Calculated properties

| Crystal | Symmetry | Case | Method | Remark | Result | lab value |
|---|---|---|---|---|---|---|
| Sr$_2$NiTeO$_6$ | P2$_1$/c | - | r²SCAN+U | - | shortest Te–O bond length 1.92 Å; shortest Ni–O bond length 2.08 Å; shortest Sr–O bond length 2.53 Å | - |
| CdScSe$_2$ | P4/mmm | - | PET-OMat-S (machine-learned potential) | - | E$_{form}$ -1.0 eV per atom | - |
| HfRhAu | I4mm | - | r²SCAN | - | N(E$_F$) 0.67 per eV per atom | - |
| BaSr$_2$Fe$_2$O$_6$ | I4/mmm | - | r²SCAN+U | - | centroid of the Ba-projected phonon DOS 114 cm^-1; centroid of the Sr-projected phonon DOS 134 cm^-1; centroid of the Fe-projected phonon DOS 267 cm^-1; centroid of the O-projected phonon DOS 357 cm^-1 | - |
| Ba2Hf7O16 | R-3 | at 600 K | r²SCAN | - | heat-carrier mean free path (median) 12 nm; median v$_g$ (heat carriers) 2.9 km/s; κ-weighted median phonon relaxation time 3.7 ps | - |
| CsAgZn$_2$Cl$_6$ | C2/c | - | r²SCAN + spin-orbit coupling | - | valence-band spin-splitting energy 0.00 meV; linear-in-k valence-band spin-splitting parameter 0.00 eV Å; conduction band spin-splitting energy 0.00 meV; spin-splitting coefficient α for conduction electrons 0.00 eV Å | - |
| RbCa$_2$ReN$_4$ | Pmn2$_1$ | - | r²SCAN | - | mean Bader effective charge Q$_B$ of Rb 0.77 e; mean Bader effective charge Q$_B$ of Ca 1.52 e; mean Bader effective charge Q$_B$ of Re 2.26 e; mean Bader effective charge Q$_B$ of N -1.52 e | - |
| CoTi2O5 | C2/c | - | r²SCAN+U | - | hole effective mass along b 1.7 m_0; effective mass of holes at 7° to the c-axis 1.8 m_0; effective mass of holes at 7° to the bc-plane normal 16 m_0 | - |
| C10H13ClO2 | P21 | - | r²SCAN+rVV10 | - | E$_{hull}$ 197 meV/atom; cohesive energy (E$_{coh}$) 4.62 eV per atom; density ρ 1.43 g/cm^3 | - |
| Ca2LaAu2 | Pmmn | - | r²SCAN | - | L* value 85; CIELAB red-green coordinate a* -5; CIELAB b* 15; chroma (C*$_{ab}$) 16 | - |
| CsOsO$_4$ | Pbcn | - | r²SCAN+rVV10 | - | volume per atom 21 Å³ per atom | - |
| Sc2Ni3Ge | P63/mmc | - | PET-OMat-S (machine-learned potential) | - | K$_0$ 132 GPa | - |
| Y6Ru2Cu | Immm | - | r²SCAN | - | L* value 80; CIELAB red-green coordinate a* -2; CIELAB b* 0.00; chroma (C*$_{ab}$) 2 | - |
| Sc$_4$Ni$_6$SiGe | P$\bar{3}$m1 | +1.6% axial strain along [11$\bar{2}$0] at fixed cross-section | GGA-PBEsol | - | average DOS within approximately ±0.4 eV of the Fermi level 0.634 states/eV per atom; ΔE vs. the undeformed cell 2.886 meV/atom; uniaxial stress (+ tensile, − compressive) 4.151 GPa | - |
| kesterite Cu$_2$ZnGeSe$_4$ | - | - | DFT-LDA | - | Voigt–Reuss–Hill shear modulus 32.07 GPa; E$_{Hill}$ 84.25 GPa; single-crystal elastic constant C11 102.5 GPa; single-crystal elastic constant C12 61.89 GPa; single-crystal elastic constant C13 61.94 GPa; single-crystal elastic constant C33 100.9 GPa | - |
| KAlTi$_2$O$_6$(0 1 0) surface | C2/c | 11.4 Å thin film | GGA-PBEsol | - | E$_{vac}$ − E$_{CBM}$ 2.9 eV | - |
| SnGeS2 | Pmc21 | - | r²SCAN + spin-orbit coupling | The undoped crystal's own electrons and holes change the coefficient by 10 μV/K or more up to 10¹⁸ per cm³ at 900 K, and the second set's often at heavier doping and lower temperature too. Those values hang on the gap, and on giving electrons and holes the same relaxation time. r2SCAN usually makes a gap too narrow. HSE06 gives these bands a gap of 1.28 eV | intrinsic S$_{aa}$(600 K) 280 μV/K; intrinsic S$_{aa}$(900 K) 140 μV/K; intrinsic S$_{bb}$(600 K) -384 μV/K; intrinsic S$_{bb}$(900 K) -394 μV/K; S$_c$ (undoped, 600 K) -486 μV/K; S$_c$ (undoped, 900 K) -343 μV/K | - |
| Sc$_3$Hf$_2$NbN$_6$ | C2/m | - | r²SCAN | - | elastic constant C$_{11}$ 481 GPa; elastic constant C$_{12}$ 125 GPa; elastic constant C$_{13}$ 141 GPa; elastic constant C$_{22}$ 485 GPa; elastic constant C$_{23}$ 143 GPa; elastic constant C$_{33}$ 471 GPa | - |
| perovskite TbRhO$_3$ | - | - | r²SCAN | - | elastic constant C$_{44}$ 44.7 GPa; elastic constant C$_{55}$ 130 GPa; elastic constant C$_{66}$ 87.4 GPa | - |
| BaSrMgS3 | Pnma | - | r²SCAN+rVV10 | - | modulus of rigidity (G) 28.0 GPa; Young's modulus E 70.8 GPa; Poisson's ratio (μ) 0.26; density ρ 3.69 g/cm^3; bulk modulus of elasticity 50.2 GPa; universal anisotropy index A^U 0.05 | - |
| Ti$_6$Zn$_5$In | Immm | - | r²SCAN | - | elastic constant C$_{11}$ 161 GPa; elastic constant C$_{12}$ 88.2 GPa; elastic constant C$_{13}$ 87.1 GPa; elastic constant C$_{22}$ 159 GPa; elastic constant C$_{23}$ 87.6 GPa; elastic constant C$_{33}$ 161 GPa | - |
| Ru$_3$Sn$_7$ | Im$\bar{3}$m | - | r²SCAN | - | volume per atom 21 Å³ per atom | volume 20.46 Å³/atom (293 K, diffraction) |
| orthorhombic Cu$_2$GeTe$_3$(010)/tetragonal SrO$_2$(001) interface | - | - | r²SCAN+rVV10 with HSE06 band edges | this method failed a lab check: a barrier's change between two metals on one substrate | Schottky barrier to the conduction band 3.07 eV; Schottky barrier to the valence band 1.64 eV | - |
| MgSiO$_3$ | P2$_1$/c | - | r²SCAN+D3(BJ) | - | orientationally averaged effective hole mass (harmonic average) 5.613 m_0 | - |
| AuCr$_2$Se$_4$ | Fd$\bar{3}$m | - | r²SCAN | - | magnitude of the Cr spin magnetic moment with spin-orbit coupling 2.90 μB; magnitude of the Se spin magnetic moment with spin-orbit coupling 0.16 μB; total spin moment (SOC included) 5.42 μB per formula unit | - |
| SrAlSi$_5$O$_2$N$_7$ | P1 | - | GW (G0W0 from r²SCAN) | - | calculated smallest direct gap 6.00 eV; renormalisation factor Z at the valence-band maximum 0.80; Z(CBM) 0.85; calculated band gap including spin-orbit coupling 5.55 eV; calculated SOC-corrected minimum direct gap 6.00 eV | - |
| LaYSc$_2$Au$_4$In$_4$ | C2/m | - | vdW-DF2 | - | average DOS within approximately ±0.4 eV of the Fermi level 0.730 states/eV per atom | - |
| NaTl2ScCl6 | P21/c | - | r²SCAN+rVV10 | - | per-atom electron population of the occupied Tl(6s) states 2.0; normalized first moment of the occupied Tl 6s projected density of states about the VBM -2.72 eV; per-atom electron population of the occupied Tl(6p) states 0.7; per-atom electron population of the occupied Sc(3d) states 1.5; per-atom electron population of the occupied Cl(3p) states 5.5; normalized first moment of the occupied Cl 3p projected density of states about the VBM -1.75 eV | - |
| rhombohedral double perovskite Ba$_2$BiSbO$_6$(01$\bar{1}$2) surface | - | - | G0W0 from r²SCAN, with the vacuum from r²SCAN | - | surface quasiparticle ionisation energy (IE) from G_0W_0 4.78 eV; depth of the G0W0 quasiparticle conduction band edge below the vacuum level 1.50 eV | - |
| Cs$_2$VPoSe$_2$ | C2/m | - | r²SCAN+rVV10 | - | shortest V–Se bond length 2.27 Å; shortest V–Po bond length 2.59 Å; shortest Cs–Se bond length 3.60 Å | - |
| Zr$_2$Mn$_2$C$_3$ | C2/m | - | r²SCAN | - | highest spin moment in any atom-centred sphere 2.53 μB | - |
| MgNiRuSi | F$\bar{4}$3m | - | r²SCAN | - | Ni 3d projected DOS at the Fermi level (states/eV per Ni atom) 0.54; Ru 4d projected DOS at the Fermi level (states/eV per Ru atom) 0.68; Si 3p projected DOS at the Fermi level (states/eV per Si atom) 0.24 | - |